First-principles data

r2SCAN+rVV10 with HSE06 band edges gives the wurtz-stannite Cu2HgSiSe4(010)/trigonal selenium(10-10) interface a valence band offset ΔEv (positive if lower in the substrate) of -0.02 eV and a conduction band offset ΔEc (positive if lower in the substrate) of -0.55 eV.
r2SCAN+rVV10 predicts that fcc rhodium(110) grown on trigonal tantalum hemicarbide (0001), lattice match 2 has a work per unit area to separate the interface into two free surfaces of 6.21 J m-2, a d_min (film–substrate) of 2.50 Å and a CPD of -0.519 eV.
DFT-r2SCAN predicts that CuTl2AsO4 (P21/c) has a distance between the nearest arsenic and oxygen atoms of 1.69 Å, a distance between the nearest copper and oxygen atoms of 1.86 Å and a distance between the nearest thallium and oxygen atoms of 2.54 Å.
DD-RSH-CAM gives Sn on Te's site in TeO2 (Fdd2) (remark: further charges may be stable) a transition level ε(0/1-) measured from the VBM of 3.12 eV, a transition level ε(0/1-) measured down from the CBM of 2.37 eV, a transition level ε(1-/2-) measured from the VBM of 3.17 eV and a transition level ε(1-/2-) measured down from the CBM of 2.32 eV.
DFT-r2SCAN gives Au7Y3Si4 (Immm) a second-highest principal plasma energy divided by the highest of 0.69, a planar-surface αs of 42 %, a luminous transmittance in daylight (10 nm film) of 20 %, a localized surface plasmon resonance quality factor −ε1/ε2 at 633 nm of 0.04, a reflectivity R(λ = 633 nm) of 58 % and a reflectance difference between polarizations at 633 nm of 13 points.
DFT-r2SCAN gives PbNa2TeO6 (Pnn2) an electron band mass of 0.42 m_e.
DFT-HSE06 gives Ga4AsSb3 (R3m) a formation energy per atom of -0.28 eV per atom.
r2SCAN with HSE06's shift predicts that amorphous Ge14Te50Se36 (remark: a learned potential made the glass) has an index of refraction at 1550 nm of 3.634.
r2SCAN with HSE06 band edges predicts that CoSi2 on Si(110), with segregated S (remark: this method failed its lab check) has an n-type barrier height of 0.37 eV and a p-type barrier height of 0.75 eV.
CAM-B3LYP gives Hf replacing Nb in fergusonite NbLaO4 (C2/c) (substitution level 1/4) a net μ_spin per cell of 1 μB and a maximum spin magnetic moment on a single atom of 0.476 μB.
DFT-r2SCAN gives CaScGa (P4/nmm) an avg. Bader charge (Ca) of 1.31 e, an avg. Bader charge (Sc) of 1.37 e and an avg. Bader charge (Ga) of -2.68 e.
r2SCAN with HSE06 band edges gives the Mg vacancy in Mg3SrSiN4 (I41/a) (site (0.02, 0.41, 0.56), multiplicity 16, Wyckoff letter f) a ZPL (e⁻ capture at q = -1) of 2.53 eV, a lattice relaxation energy for electron capture by the -1 charge state of 0.71 eV, a mean phonon energy Eph for capture of an electron by the -1 charge state of 68 meV, a lower-bound Huang-Rhys factor for capture of an electron by the defect with charge -1 of 10.4, a classical electron capture barrier for charge state -1 of 1.18 eV and an emission peak energy for radiative electron capture in charge state -1 of 1.82 eV.
DFT-r2SCAN gives Zn12Au6Ba (R-3m) an Im ε_inter at ħω = 3 eV of 11 and an Im ε_inter at ħω = 5 eV of 3.9.
DFT-r2SCAN gives SrMgZnAl (F-43m) (at 1.5 GPa) a wavenumber of the lowest-lying optical phonon at the Brillouin zone centre (negative if imaginary) of 106.9 cm^-1.
rev-vdW-DF2 predicts that SnBr2 (Pnma) has a theoretical minimum direct band gap of 2.409 eV. In experiments on it, the band gap is 3.5 eV (single crystal, 300 K, optical absorption).
DFT-r2SCAN predicts that BiMg2AsO6 (Cmcm) has an average volume per atom of 13.1 Å^3/atom.